PBEsol+DMFT gives vanadium copper silicide (V<sub>2</sub>CuSi) (Ama2) a linear specific heat coefficient γ of 8.956 mJ/(mol K²).
r²SCAN predicts that ScGa (I41/amd) has an energy above the hull (EAH) of 0.0 meV/atom, an E<sub>coh</sub> of 4.12 eV per atom, a DOS(E<sub>F</sub>) of 0.72 per eV per atom, a bare Sommerfeld coefficient of 3.40 mJ/(mol K²) and a density ρ of 4.79 g/cm³.
PBEsol+DMFT gives HfTiN2 (Pmma) a linear specific heat coefficient γ of 3.224 mJ/(mol K²).
r²SCAN+DMFT at 600 K with a fixed double counting predicts that LaYCo4B4 (P4/mmm) (double counting: fixed, bands: r2scan, kelvin: 600) has a share of the density of states projected onto magnetic ions at the poorer gap edge in dynamical mean-field theory (0 if there is no gap or a wide band sets it) of 0.00 % and an electronic heat capacity coefficient by DMFT of 10 mJ/(mol K²).
r²SCAN predicts that intermetallic SrMg<sub>2</sub>IrZn (P4/mmm) has an energy above the hull (EAH) of 68 meV/atom, an E<sub>coh</sub> of 3.03 eV per atom, a DOS(E<sub>F</sub>) of 0.42 per eV per atom, a bare Sommerfeld coefficient of 4.95 mJ/(mol K²), a density ρ of 5.36 g/cm³ and a formation energy E<sub>f</sub> calculated with spin–orbit coupling (SOC) of -0.257 eV per atom.
r²SCAN+rVV10 predicts that CaLa2ScSe4 (P2/m) has an energy above the hull (EAH) of 65 meV/atom, an E<sub>coh</sub> of 5.33 eV per atom, a DOS(E<sub>F</sub>) of 0.50 per eV per atom, a bare Sommerfeld coefficient of 9.44 mJ/(mol K²) and a density ρ of 5.57 g/cm³.
r²SCAN predicts that intermetallic La<sub>3</sub>Ni (Pnma) has an E<sub>coh</sub> of 4.28 eV per atom, a DOS(E<sub>F</sub>) of 1.08 per eV per atom, a bare Sommerfeld coefficient of 10.20 mJ/(mol K²) and a density ρ of 6.47 g/cm³.
ab initio molecular dynamics (r²SCAN, at a learned potential's melting point) gives intermetallic HfRh<sub>4</sub>In<sub>3</sub> (I4/mmm) an enthalpy of fusion from ab initio molecular dynamics of 258.4 kJ/mol, a relative volume change upon fusion of 11.7 %, a volume of the solid at the calculated melting point from ab initio molecular dynamics of 17.67 Å3/atom, a density ρ in the molten state at the predicted melting temperature (ab initio MD) of 9.83 g/cm³, a mean atomic D<sub>liq</sub> at the calculated T<sub>m</sub> (ab initio MD) of 1.7 10⁻⁵ cm²/s and a N(E<sub>F</sub>) of the liquid at the calculated T<sub>m</sub> (AIMD) of 0.63 per eV and atom.
r²SCAN predicts that intermetallic Sc<sub>2</sub>AuZn (P4/mmm) has an energy above the hull (EAH) of 0.0 meV/atom, an E<sub>coh</sub> of 3.89 eV per atom, a DOS(E<sub>F</sub>) of 0.39 per eV per atom, a bare Sommerfeld coefficient of 3.68 mJ/(mol K²), a density ρ of 7.75 g/cm³ and a formation energy E<sub>f</sub> calculated with spin–orbit coupling (SOC) of -0.672 eV per atom.
PBEsol+DMFT predicts that intermetallic FeCo<sub>2</sub>Ga<sub>4</sub> (I4/mmm) has a linear specific heat coefficient γ of 21.056 mJ/(mol K²).
r²SCAN predicts that cobalt-tantalum-boron metallic glass (72 at.% Co, 5 at.% Ta and 23 at.% B) (remark: a learned potential made the glass) has a lattice vibrational entropy at 300 K of 2.98 k_B per atom and a zero-point energy per atom of 50.3 meV/atom.
PBEsol+DMFT gives intermetallic Ir<sub>4</sub>CoAl<sub>5</sub> (P4/mmm) a linear specific heat coefficient γ of 7.29 mJ/(mol K²).
r²SCAN predicts that intermetallic CaAu<sub>2</sub>Sn<sub>2</sub> (P4/nmm) has an energy above the hull (EAH) of 38 meV/atom, an E<sub>coh</sub> of 3.59 eV per atom, a DOS(E<sub>F</sub>) of 0.33 per eV per atom, a bare Sommerfeld coefficient of 3.85 mJ/(mol K²), a density ρ of 9.20 g/cm³ and a formation energy E<sub>f</sub> calculated with spin–orbit coupling (SOC) of -0.507 eV per atom.
PBEsol+DMFT gives intermetallic Ta<sub>2</sub>AgPdAl<sub>2</sub> (C2/m) (using the Ta<sub>2</sub>CuPdAl<sub>2</sub> cell parameters) a linear specific heat coefficient γ of 8.814 mJ/(mol K²).
r²SCAN gives intermetallic Ti<sub>4</sub>CoAg (P4/mmm) an energy above the hull (EAH) of 1 meV/atom, an E<sub>coh</sub> of 4.55 eV per atom, a DOS(E<sub>F</sub>) of 0.58 per eV per atom, a bare Sommerfeld coefficient of 8.16 mJ/(mol K²) and a density ρ of 6.29 g/cm³.
Experiment gives LaAl2 (Fd-3m) a Sommerfeld coefficient of 11.01 mJ/(mol K²) (from the low-temperature heat capacity, on a polycrystal) and a density of 4.74 g/cm³ (X-ray density). r²SCAN gives LaAl2 (P6/mmm) an energy above the hull (EAH) of 27 meV/atom, an E<sub>coh</sub> of 4.22 eV per atom, a DOS(E<sub>F</sub>) of 0.52 per eV per atom, a bare Sommerfeld coefficient of 3.72 mJ/(mol K²) and a density ρ of 4.15 g/cm³.